First-principles data

## orthorhombic Zr3NiO in Cmcm, -0.5% uniaxial strain along [100]
PBEsol+DMFT results
γel: 8.425 mJ/(mol K²)

## Ti3Pt4Si4 in Immm
r2SCAN results
energy above the convex hull: 99 meV per atom
energy of cohesion: 5.94 eV atom⁻¹
D(EF): 0.49 per eV per atom
unenhanced Sommerfeld coefficient γ: 12.6 mJ/(mol K²)
calculated density: 10.3 g/cm3
energy of formation including the spin-orbit interaction: -0.889 eV atom⁻¹

## tetragonal BaSnSe2F in P4/nmm
r2SCAN+rVV10 results
energy above the convex hull: 106 meV per atom
energy of cohesion: 4.33 eV atom⁻¹
D(EF): 0.31 per eV per atom
unenhanced Sommerfeld coefficient γ: 3.65 mJ/(mol K²)
calculated density: 5.72 g/cm3
energy of formation including the spin-orbit interaction: -1.932 eV atom⁻¹

## orthorhombic Sc5GaN6 in Pmmm
PBEsol results
lowest optical-branch frequency at the BZ center (negative for an imaginary mode): 84.05 cm^-1
average linear thermal expansion coefficient at 300 K: 9.608 10⁻⁶/K
mode-averaged Grüneisen parameter at T = 300 K: 2.107
constant-pressure heat capacity at 300 K: 234.2 J/(mol K)
entropy at 298.15 K: 203.5 J/(mol K)

## BaSnS3 in Pnma
r2SCAN+rVV10 results
constant-volume heat capacity at 50 K: 35.0 J/(mol K)
constant-volume heat capacity at 100 K: 74.0 J/(mol K)
constant-volume heat capacity at 200 K: 106.5 J/(mol K)
constant-volume heat capacity at 298 K: 116.0 J/(mol K)
constant-volume heat capacity at 600 K: 122.5 J/(mol K)
constant-volume heat capacity at 1000 K: 124.0 J/(mol K)

## tetragonal PdPtAl4 in P4/mmm
PET-OMAD-S (machine-learned potential) results
average linear thermal expansion coefficient at 300 K: 7.562 10⁻⁶/K
mode-averaged Grüneisen parameter at T = 300 K: 1.305
constant-pressure heat capacity at 300 K: 137.34 J/(mol K)
entropy at 298.15 K: 169.86 J/(mol K)

## BaAg2AuZn in Imm2
r2SCAN results
energy above the convex hull: 71 meV per atom
energy of cohesion: 2.85 eV atom⁻¹
D(EF): 0.49 per eV per atom
unenhanced Sommerfeld coefficient γ: 5.75 mJ/(mol K²)
calculated density: 8.51 g/cm3
energy of formation including the spin-orbit interaction: -0.314 eV atom⁻¹

## orthorhombic IrPtZn6 in Fmmm
r2SCAN results
energy above the convex hull: 103 meV per atom
energy of cohesion: 2.96 eV atom⁻¹
D(EF): 0.31 per eV per atom
unenhanced Sommerfeld coefficient γ: 5.92 mJ/(mol K²)
calculated density: 11.53 g/cm3
energy of formation including the spin-orbit interaction: -0.241 eV atom⁻¹

## hexagonal MgIn2P2 in P63/mmc
r2SCAN results
S_vib at 50 K: 21.5 J/(mol K)
S_vib at 100 K: 60.5 J/(mol K)
S_vib at 200 K: 125.5 J/(mol K)
S_vib at 298 K: 170.5 J/(mol K)
S_vib at 600 K: 254.5 J/(mol K)
S_vib at 1000 K: 317.5 J/(mol K)

## tetragonal La2Zn3InGa4 in P-4m2
r2SCAN results
energy above the convex hull: 13 meV per atom
energy of cohesion: 3.17 eV atom⁻¹
D(EF): 0.27 per eV per atom
unenhanced Sommerfeld coefficient γ: 6.4 mJ/(mol K²)
calculated density: 7.06 g/cm3

## Ba8Bi5S in I-4
r2SCAN+rVV10 results
energy above the convex hull: 29 meV per atom
energy of cohesion: 3.74 eV atom⁻¹
D(EF): 0.62 per eV per atom
unenhanced Sommerfeld coefficient γ: 20.4 mJ/(mol K²)
calculated density: 6.33 g/cm3
energy of formation including the spin-orbit interaction: -1.345 eV atom⁻¹

## tetragonal Ca2ScPt7P3 in I-4m2, element: P
r2SCAN, harmonic results
r2SCAN ratio of the top to the bottom of the first phonon gap (1 if gapless): 1.05
zero-point energy (r2SCAN): 33.7 meV per atom
r²SCAN-calculated S_vib at 298 K: 432 J/(mol K)
phosphorus phonon band centre ωav (r2SCAN): 324 cm^-1
phosphorus mean force constant ⟨F⟩ calculated with r2SCAN: 201 N/m
1D u_rms(P) at 0 K (r2SCAN): 0.044 Å

## Ca3Fe2Si3O12 in Ia-3d
r2SCAN+U results
S_vib at 50 K: 8 J/(mol K)
S_vib at 100 K: 50 J/(mol K)
S_vib at 200 K: 176 J/(mol K)
S_vib at 298 K: 298 J/(mol K)
S_vib at 600 K: 578 J/(mol K)
S_vib at 1000 K: 816 J/(mol K)
expt.: standard entropy 316.4 J/(mol K) (298.15 K, evaluated compilation)

## tetragonal TiPd9Te2 in P4/mmm
r2SCAN results
energy above the convex hull: 84 meV per atom
energy of cohesion: 4.18 eV atom⁻¹
D(EF): 0.69 per eV per atom
unenhanced Sommerfeld coefficient γ: 19.6 mJ/(mol K²)
calculated density: 10.76 g/cm3
energy of formation including the spin-orbit interaction: -0.328 eV atom⁻¹

## Ag3Sn:Zn,Al (9 Zn_Ag per 18 Ag sites, 3 Al_Sn per 6 Sn sites)
r2SCAN results
remark: it fails the test of stability
relative formation volume: -0.421 %
enthalpy of formation from the elements: 0.0489 eV/atom
energy relative to competing phases: 0.077 eV/atom

## orthorhombic Nb3Pd in Cmmm
PBEsol+DMFT results
γel: 9.012 mJ/(mol K²)

## Co2AuCuN in P4/mmm
PBEsol+DMFT results
remark: not the ground state
γel: 86.60 mJ/(mol K²)

## orthorhombic Ba8Ag3Au2 in Cmmm
r2SCAN results
energy above the convex hull: 48 meV per atom
energy of cohesion: 2.78 eV atom⁻¹
D(EF): 0.92 per eV per atom
unenhanced Sommerfeld coefficient γ: 28.1 mJ/(mol K²)
calculated density: 5.78 g/cm3
energy of formation including the spin-orbit interaction: -0.342 eV atom⁻¹

## tetragonal AgPd2Bi in P4/mmm
PBEsol+DMFT results
γel: 3.108 mJ/(mol K²)

## Y3Ru2In in P4/mmm
PBEsol+DMFT results
γel: 8.088 mJ/(mol K²)

## tetragonal Sr3Hg2 in P4/mbm
r2SCAN results
energy above the convex hull: 5 meV per atom
energy of cohesion: 1.74 eV atom⁻¹
D(EF): 0.80 per eV per atom
unenhanced Sommerfeld coefficient γ: 9.40 mJ/(mol K²)
calculated density: 6.06 g/cm3
energy of formation including the spin-orbit interaction: -0.529 eV atom⁻¹

## hexagonal Mn4ZnInN2 in P-6m2
r2SCAN results
energy above the convex hull: 50 meV per atom
energy of cohesion: 3.64 eV atom⁻¹
D(EF): 0.32 per eV per atom
unenhanced Sommerfeld coefficient γ: 6.00 mJ/(mol K²)
calculated density: 6.68 g/cm3

## tetragonal PtCo3Ge2 in P4mm
PBEsol+DMFT results
γel: 42.228 mJ/(mol K²)

## Ba3FeTiN4 in C2/m
PET-OMat, harmonic, at constant volume, on a structure that the potential relaxed and DFT didn't results
harmonic vibrational heat capacity at T = 298 K using a machine-learning force field (MLFF): 188.1 J/(mol K)